Computed values

compound; symmetry; system; measured; method; result
barium stannate; R-3; -; BaSnO3 (cubic perovskite, Pm-3m): smallest direct gap 3.57 eV (single crystal, 300 K, STEM-EELS); HSE; calculated smallest direct gap 4.907 eV
CdHgC4N4Se3S; P1; -; -; evGW0@r2SCAN; calculated smallest direct gap 4.646 eV
cubic BaF2; Fm-3m; +0.8% biaxial strain in the (110) plane; unstrained BaF2 (Fm-3m): smallest direct gap 11.0 eV (far-UV reflectance); HSE; calculated smallest direct gap 8.834 eV
scheelite-type CaMoO4; I41/a; -0.5% biaxial strain in the (110) plane; unstrained CaMoO4 (tetragonal scheelite, I41/a): band gap 4.5 eV (single crystal, optical absorption); r²SCAN; calculated smallest direct gap 3.785 eV
Cu2HgSiS2TeSe; P1; under biaxial strain of -1.5% in the (001) plane; -; HSE; "calculated smallest direct gap 1.315 eV; energy relative to the unstrained cell 2.308 meV/atom; mean in-plane stress, positive in tension -1.088 GPa"
RbAg2Cl3; -; (010)-oriented film, roughly 8 angstroms thick, using the ordered phase's crystallographic axes, outermost silver atoms replaced by gold; -; HISS; calculated smallest direct gap 2.740 eV
LiAgC2; P-6m2; under biaxial strain of +1.5% in the (0001) plane; -; HSE; "calculated smallest direct gap 3.483 eV; hole mass (harmonic mean over directions) 1.290 m_e; energy relative to the unstrained cell 0.956 meV/atom; mean in-plane stress, positive in tension 0.739 GPa"
stannite Cu2CdSiTe4; I-42m; under biaxial strain of +1.2% in the (110) plane; -; revPBE0; calculated smallest direct gap 1.864 eV
KNaTl2I4; P2/m; uniaxially strained by -3% along [100]; -; evGW@r2SCAN; calculated smallest direct gap 4.859 eV
zinc silicon nitride; R3m; applied [1-100]–[0001] shear of +2.25%; -; HSE; calculated smallest direct gap 2.022 eV
LaTaN2O (010) surface; Pbcm; 8.4 Å slab; bulk LaTaN2O (alloy, Imma): band gap 2.0 eV (optical measurement); HSE; calculated smallest direct gap 2.909 eV
GaGeIO6; P312; on the lattice of GaPbIO6; -; GW (G₀W₀@r2SCAN); calculated smallest direct gap 3.860 eV
C2ClNO; P-1; at 1.5 GPa; -; r2SCAN+D3(BJ); calculated smallest direct gap 3.367 eV
Rb2ZrI6; Fm-3m; -; -; RS-DDH; calculated smallest direct gap 3.330 eV
Cs2Na3H5; C2/m; -; -; HSE; "calculated smallest direct gap 3.937 eV; shear modulus (Hill average) 8.41 GPa; Young's modulus (Hill average) 21.08 GPa; Poisson's ratio (Hill average) 0.253; longitudinal speed of sound in a polycrystal 3.062 km/s; transverse speed of sound in a polycrystal 1.760 km/s"
In2GaP2As (010) surface; Cm; 8.2 Å slab; -; SCAN+rVV10; calculated smallest direct gap 1.509 eV